First-principles data

[r²SCAN] rhombohedral Pd2PtBi2 [R-3m]: Im ε_inter at ħω = 0.5 eV = 104, Im ε_inter at ħω = 0.75 eV = 55, Im ε_inter at ħω = 1 eV = 36, Im ε_inter at ħω = 1.25 eV = 31, Im ε_inter at ħω = 1.5 eV = 27, Im ε_inter at ħω = 2 eV = 18
[r²SCAN] hexagonal CaHgSn (10-10) [P63mc], thickness t = 8.3 Å: calculated band gap = 0.00 eV
[HISS] tetragonal NbIr2Cu [P4/mmm]: softest optical mode frequency at q = 0 (negative if unstable) = 109.7 cm-1
[r²SCAN] VCrB [Pnma]: ε1 at 633 nm = 4.3, ε2 at 633 nm = 28
[PBEsol] cubic TiNb2Mo [Fm-3m], Sn substitutional on Nb (SnNb), 1-in-32 replacement: ΔE_sub = -0.68 eV
[PBEsol] NaAgF2 [P21/m], +1% uniaxial strain along [100]: ΔE vs. the undeformed cell = 0.201 meV/atom, longitudinal stress in uniaxial tension (+) or compression (−) = 0.472 GPa
[SevenNet-l3i5 (machine-learned potential)] monoclinic MoAu5 [P2/m], -1.6% (001) biaxial strain: mean atomic volume = 17.9 Å3/atom
[r²SCAN] orthorhombic ScZr2NiIr2Al3 [Amm2]: bulk modulus B = 156 GPa
[HSE06+D3(BJ)] monoclinic In3GaSe3S [Cm], +0.5% strain applied along the [001] axis: softest optical mode frequency at q = 0 (negative if unstable) = 45.25 cm-1
[strained cells' levels (r²SCAN, without spin-orbit coupling)] rhombohedral SrSn3Te4 [R-3m], temperature: 600, bands: hse06, carriers: holes, doping: 19: hole deformation potential Ξh = 4.0 eV
[r²SCAN+SOC] orthorhombic potassium permanganate (KMnO4) [Pnma], conduction electrons (remark: The electrons are so heavy that they may hop rather than move in bands, which the calculation assumes): Seebeck coefficient at 900 K and a carrier concentration of 1e+18 cm⁻³ = -858 μV/K, Seebeck coefficient at 900 K and a carrier concentration of 1e+19 cm⁻³ = -659 μV/K, Seebeck coefficient at 900 K and a carrier concentration of 1e+20 cm⁻³ = -461 μV/K, Seebeck coefficient at 900 K and a carrier concentration of 1e+21 cm⁻³ = -261 μV/K
[r²SCAN] cubic MgPtCuPb [F-43m]: softest optical mode frequency at q = 0 (negative if unstable) = 62.80 cm-1
[r²SCAN+rVV10 shifted to the HSE06 gap] monoclinic K3BS3 [P21/c]: refractive index at 589 nm for light polarized at 19° to a = 1.88, index of refraction along b at a wavelength of 589 nm = 1.91, refractive index at 44° from [001] at a wavelength of 589 nm = 2.00
[r²SCAN] monoclinic Sr2GdSbO6 [P21/c]: one-dimensional rms displacement of Sr atoms at 298 K = 0.087 Å, one-dimensional rms displacement of Gd atoms at 298 K = 0.063 Å, one-dimensional rms displacement of Sb atoms at 298 K = 0.053 Å, one-dimensional rms displacement of O atoms at 298 K = 0.091 Å
[SCAN] B11 TiAu [P4/nmm], +1.6% strain applied along the [001] axis: mean atomic volume = 16.6 Å3/atom [expt.: unstrained TiAu (Pm-3m): volume 17.23 Å³/atom (diffraction)]
[PBEsol+D3(BJ)] tetragonal calcium selenogallate (CaGa2Se4) [P-42m]: mean atomic volume = 27.4 Å3/atom [expt.: CaGa2Se4 (Fddd): volume 25.00 Å³/atom (diffraction)]
[r²SCAN+SOC] MgInF3 [C2/m], holes: Seebeck coefficient at 300 K and a carrier concentration of 1e+18 cm⁻³ = 661 μV/K, Seebeck coefficient at 300 K and a carrier concentration of 1e+19 cm⁻³ = 464 μV/K, Seebeck coefficient at 300 K and a carrier concentration of 1e+20 cm⁻³ = 269 μV/K, Seebeck coefficient at 300 K and a carrier concentration of 1e+21 cm⁻³ = 97 μV/K
[r²SCAN] monoclinic Sr2Pd6In [C2/m]: Im ε_inter at ħω = 0.5 eV = 46, Im ε_inter at ħω = 0.75 eV = 51, Im ε_inter at ħω = 1 eV = 32, Im ε_inter at ħω = 1.25 eV = 27, Im ε_inter at ħω = 1.5 eV = 24, Im ε_inter at ħω = 2 eV = 16
[r²SCAN, against HSE06's band edges] Be12GeSi8B3C9N3 [P63cm], interstitial H: defect formation energy of interstitial hydrogen in the +1 charge state for EF at the top of the valence band = 2.50 eV
[r²SCAN] tetragonal Zr3Ge2 [P4/mbm]: Im ε_inter at ħω = 3 eV = 14, Im ε_inter at ħω = 5 eV = 12
[r²SCAN] monoclinic Pb2YSbO6 [C2/m]: mean atomic volume = 14.3 Å3/atom [expt.: Pb2YSbO6 (C2/c): volume 14.33 Å³/atom (300 K, diffraction)]
[r²SCAN] monoclinic BaSc2Si3O10 [P21/m]: specific heat at constant volume at 298 K = 0.570 J/g·K
[rev-vdW-DF2] triclinic In4Bi2Se9 [P-1]: average electron effective mass = 0.49 m0
[OFR2] cubic ZrRu3C [Pm-3m], Na substitutional on Zr (NaZr), 1-in-8 replacement (remark: doubtful: it includes the strain energy of another functional's geometry): ΔE_sub = 3.48 eV
[r²SCAN] LaVO3 [Pnma]: enthalpy of formation = -3.29 eV atom⁻¹
[r²SCAN+rVV10] In3SbTe2 [I4/mmm]: In 5s PDOS at EF (states/eV/In atom) = 0.19, In 5p PDOS at EF (states/eV/In atom) = 0.15, Sb 5s PDOS at EF (states/eV/Sb atom) = 0.020, Sb 5p PDOS at EF (states/eV/Sb atom) = 0.26, Te 5s PDOS at EF (states/eV/Te atom) = 0.020, Te 5p PDOS at EF (states/eV/Te atom) = 0.19
[r²SCAN] cubic rubidium auride (RbAu) [Pm-3m]: enthalpy of formation = -0.31 eV atom⁻¹
[r²SCAN+rVV10] trigonal FrRbNaSb [P-3m1]: in-plane (ab) electron effective mass = 0.14 m0, effective mass of electrons along the crystallographic c axis = 0.19 m0
[HSE06] trigonal SrCa2P2 [P-3m1], vacancy on the P sublattice (VP) (remark: further charges may be stable): (2+/1+) defect level above the top of the valence band = 0.91 eV, (2+/1+) defect level below the bottom of the conduction band = 1.41 eV
[r²SCAN] MgPt9Sn2 [P4/mmm]: R at λ = 450 nm = 62 %, R at λ = 550 nm = 65 %, R at λ = 633 nm = 62 %, R at λ = 650 nm = 62 %
[HSE06] tetragonal silver tetrachlorogallate (AgGaCl4) [I-4]: calculated minimum direct band gap = 4.985 eV
[r²SCAN+U] hollandite-type BaTi6O12 [I4/m]: enthalpy of formation = -3.32 eV atom⁻¹